DFT (r2SCAN) gives Zr3NbAl8 in R3m an imaginary part of the interband dielectric function at 0.5 eV of 58, an imaginary part of the interband dielectric function at 0.75 eV of 43, an imaginary part of the interband dielectric function at 1 eV of 34, an imaginary part of the interband dielectric function at 1.25 eV of 28, an imaginary part of the interband dielectric function at 1.5 eV of 24 and an imaginary part of the interband dielectric function at 2 eV of 26. DFT-PBEsol predicts that FeZrCa2O6 in Fm-3m has a DOS within ~0.2 eV of E_F of 0.330 states/eV per atom, a degree of spin polarisation around E_F of -100 % and a largest on-site spin moment of 1.607 μ_B. DFT (r2SCAN) predicts that SnMnGe in I4mm (spins up-down-up-down) (remark: doubtful) has a DOS within ~0.4 eV of E_F of 0.481 states/eV per atom and an energy relative to the ferromagnetically initialized state of 11.48 meV per Mn atom. r²SCAN+rVV10 predicts that the YCu5(10-10) (P6/mmm)/Sr4P2O(101) (I4/mmm) interface has a shortest film–substrate distance of 2.30 Å and an interface dipole Δ of 2.53 eV. DFT (r2SCAN) gives Sc2Pt2Sn in P4/mbm a n(Sn 5p) per atom summed over filled states of 3.0 and a DOS-weighted average of E − E_F over occupied Sn 5p states of -3.15 eV. Stillinger-Weber (force field) predicts that CdHgS2 in Cm has a volume per atom of 25.0 Å³ per atom. PET-OMat-S+D3(BJ) (machine-learned potential) gives Be2SSe in P-4m2 (remark: without LO-TO splitting) a highest Γ-point phonon frequency of 642 cm^-1. DFT (r2SCAN) predicts that SnAu2GeAs2 in P1 has a volume per atom of 23.6 Å³ per atom. DFT (r2SCAN) gives Y2Sc3Ru2 in C2/m a bulk modulus K of 74 GPa. r²SCAN+rVV10 predicts that ZrInAgSe3 in P21/m has an electron band mass of 1.50 m_e. DFT (r2SCAN) gives Cu2UAs2 in P-3m1 a g(E_F) of 0.38 per eV per atom. r²SCAN+rVV10 predicts that C9H9NO4 in P-1 has a volume per atom of 9.1 Å³ per atom. Experimentally, it has a volume of 9.14 Å³/atom (100 K, diffraction). r²SCAN with HSE06 band edges predicts that interstitial Li in MgP2O6 in C2/c (in the growth that favours it most) (remark: further charges may be stable) has a ΔH_f (E_F = E_VBM + E_g/2) of 0.80 eV. DFT-PBEsol predicts that Ni3In2Se2 in R-3m (-0.75% biaxial strain in the (11-20) plane) has a DOS within ~0.2 eV of E_F of 0.531 states/eV per atom, an elastic strain energy of 0.850 meV/atom and a mean biaxial stress (tension positive) of -1.106 GPa. DFT (r2SCAN) gives GaRu32Mg31P32 in Cm a calculated bandgap of 0.00 eV. r²SCAN+rVV10 predicts that RbCsSiSe2S in C2/m has a volume per atom of 33.4 Å³ per atom. AM05 gives WRuIr2 in Ama2 (remark: doubtful) a DOS within ~0.2 eV of E_F of 0.410 states/eV per atom. r²SCAN+SOC gives La2C2P4ClF in Pm a calculated smallest valence-to-conduction band gap at the same k-point of 0.606 eV. hybrid DFT (HSE06) gives UCs5O6 in C2/m a maximum absolute local magnetic moment on O (atomic-sphere integration) of 0.15 μ_B. HSE06+SOC gives holes in Ga2Ag2Se3S in C2 a (S²σ/τ)_max at T = 300 K of 11 ×10¹⁰ W/(m K² s), a (S²σ/τ)_max at T = 600 K of 29 ×10¹⁰ W/(m K² s) and a (S²σ/τ)_max at T = 900 K of 41 ×10¹⁰ W/(m K² s). DFT (r2SCAN) gives SrNb2As2 in I4/mmm (remark: metallic, and in good metals electrons carry most of the heat) a ratio of bulk to shear moduli (K/G) of 2.40, a v_l of 4.55 km s⁻¹, a transverse elastic wave velocity v_t of 2.35 km s⁻¹, an average acoustic velocity of 2.64 km s⁻¹, a T_D of 279 K and a glass limit of κ_lat of 0.65 W/m·K. hybrid DFT (HSE06) gives Al on Hf's site next to Al on Hf's site in HfO2 in Pca21 (remark: the host may rearrange around Al_Hf–Al_Hf(0)) a transition level ε(0/2−) measured from the VBM of 1.66 eV and a transition level ε(0/2−) measured down from the CBM of 4.42 eV. DFT (r2SCAN) gives Sc4As2PS in P2/m an elastic stiffness constant C11 of 184 GPa, an elastic stiffness constant C12 of 48.6 GPa, an elastic stiffness constant C13 of 60.1 GPa, an elastic stiffness constant C22 of 184 GPa, an elastic stiffness constant C23 of 60.8 GPa and an elastic stiffness constant C33 of 172 GPa. Boltzmann equation in r²SCAN gives Zr3GeO8 in I-42m an off-diagonal fraction κ_OD/κ_L at 300 K (BTE, r2SCAN) of 11.00 %, a κ_ph anisotropy (most conductive over least conductive direction) at T = 300 K in r2SCAN of 1.27, a lattice thermal conductivity along the least conductive direction at 300 K (r2SCAN) of 3.82 W/m·K, a mean relative phonon linewidth at 300 K (r2SCAN) of 2.3 % and a directionally averaged lattice thermal conductivity κ_L at 300 K from the r2SCAN phonon BTE of 4.52 W/m·K. HSE06+SOC predicts that InP0.625Sb0.375/AlSb on In0.0625Al0.9375Sb(001) has a band offset CBM(AlSb) − CBM(InP0.625Sb0.375) of 1.019 eV, a band offset VBM(InP0.625Sb0.375) − VBM(AlSb) of 0.036 eV, a calculated energy gap of InP0.625Sb0.375 of 0.450 eV and a calculated energy gap of AlSb of 1.504 eV. DFT (r2SCAN) predicts that ZnSnTeO6 in P321 (at 600 K) has a κ_lat (a axis) of 2.9 W/m·K, a κ_L,b of 2.9 W/m·K and a lattice thermal conductivity κ_l in the c direction of 2.8 W/m·K. r²SCAN+rVV10 with HSE06 band edges gives the GeTe(100) (Fm-3m)/MgGeP2(001) (I-42d) interface a band offset VBM(GeTe) − VBM(MgGeP2) of 0.549 eV and a band offset CBM(GeTe) − CBM(MgGeP2) of -1.25 eV. DFT (r2SCAN) predicts that BeCr2Se4 in Fd-3m has an electron band mass of 1.20 m_e. phonons at Γ and the response to a field (r²SCAN+rVV10) gives Sn2BaS3 in P21/m a static permittivity entered in the AMSET transport calculation of 20.7 and an effective polar phonon energy of 25 meV. r²SCAN+SOC predicts that PdSmAs in P63mc (remark: The undoped crystal's own electrons and holes change the coefficient by 10 μV/K or more up to 10²⁰ per cm³ at 300 K, up to 10²⁰ at 600 K and up to 10²¹ at 900 K, and the second set's often at heavier doping and lower temperature too. Those values, of which some even have their sign reversed, hang on the overlap, and on giving electrons and holes the same relaxation time. r2SCAN can close a real gap. In the DFT code and without spin-orbit coupling, HSE06 gives these bands no gap) has a 300 K thermoelectric power (TEP) without doping of -13 μV/K, a 600 K thermoelectric power (TEP) without doping of -12 μV/K and a 900 K thermoelectric power (TEP) without doping of -7 μV/K. r²SCAN+SOC predicts that MoNbTa in I4/mmm has a volume per atom of 17.1 Å³ per atom. DFT (r2SCAN) predicts that Hg2PbO4 in C2/m has an electron band mass of 0.32 m_e.